DFT results

We ran r²SCAN on tetragonal LaAu4Zn2 [I4/mmm] and found that its calculated energy band gap is 0.00 eV.

When monoclinic Sr2YNbO6 (strontium yttrium niobate) [C2/m] is calculated with SCAN0, the calculated energy band gap is 5.94 eV. Measurements on Sr2YNbO6 (P21/c) find a band gap of 3.9 eV (powder, diffuse reflectance).

When tetragonal LaZn3Al [I4mm] (under 4 GPa pressure) is calculated with GGA-PBEsol, the calculated energy band gap is 0.00 eV.

When triclinic C18H36B20Cu2 [P-1] is calculated with HSE, the calculated energy band gap is 4.33 eV.

When orthorhombic MgAlCrS4 [Imma] is calculated with HSE, the calculated energy band gap is 2.21 eV.

We ran HSE on monoclinic AgNi(SO4)2 [C2/m] and found that its calculated energy band gap is 1.31 eV.

We ran DD-r2SCANH with spin-orbit coupling on cubic CsSnCl3 [Pm-3m] (on the r2SCAN+rVV10 structure) and found that its calculated energy band gap is 1.14 eV. As measured, it has an optical gap of 2.83 eV (at room temperature, by diffuse reflectance, on a powder).

We ran HSE on monoclinic CaN2I2 [C2/m] and found that its calculated energy band gap is 4.89 eV.

We ran DD-RSH-CAM with spin-orbit coupling on hexagonal moly disilicide and found that its calculated energy band gap is 0.36 eV.

When orthorhombic Rb2PtTe2 [Immm] is calculated with DD-r2SCANH with spin-orbit coupling, the calculated energy band gap is 1.96 eV.

When hexagonal PF5 (pentafluorophosphorane) [P6_3/mmc] is calculated with an optimally tuned hybrid, the calculated energy band gap is 14.80 eV.

We ran HSE on a random alloy of GaSe0.375S0.625 [P63/mmc] and found that its calculated energy band gap is 2.19 eV.

We ran r²SCAN on triclinic CsAg2Te2 [P-1] and found that its calculated energy band gap is 0.65 eV.

We ran HSE on tetragonal Cs2MnBr2Cl4 [I4/mmm] and found that its calculated energy band gap is 1.68 eV.

We ran HSE on orthorhombic MgThSe3 [Cmcm] and found that its calculated energy band gap is 1.51 eV.

We ran HSEsol on monoclinic Sn5Ge4Pb3 [Cm] and found that its calculated energy band gap is 0.00 eV.

We ran HSE on cubic Ba2LaIrO6 [Fm-3m] and found that its calculated energy band gap is 0.92 eV.

We ran r²SCAN on monoclinic GaTaO4 (gallium orthotantalate) [C2/m] and found that its calculated energy band gap is 4.71 eV. When GaTaO4 (P2/c) is measured, the band gap is 4.61 eV (powder, diffuse reflectance).

We ran HSE on TiNb3Te3I5 [R3m] and found that its calculated energy band gap is 1.11 eV.

We ran HSE on ZnCO3 [Pnma] and found that its calculated energy band gap is 5.89 eV.

When NiAs-type molybdenum mononitride (+1.8% [11-20]/[1-100] shear strain) is calculated with r²SCAN, the calculated energy band gap is 0.00 eV. Experimentally, unstrained MoN (P63mc) has a band gap of 0 eV (a metal, no gap).

We ran r²SCAN on monoclinic BaPdAu11 [C2/m] and found that its calculated energy band gap is 0.00 eV.

When orthorhombic WO3 (tungstia) [P2_12_12_1] is calculated with r²SCAN, the calculated energy band gap is 2.15 eV. Measurements on WO3 (P21/c) find a band gap of 2.8 eV (n-type).

We ran HSE on hexagonal Ca7H12At2 [P-6] and found that its calculated energy band gap is 3.76 eV.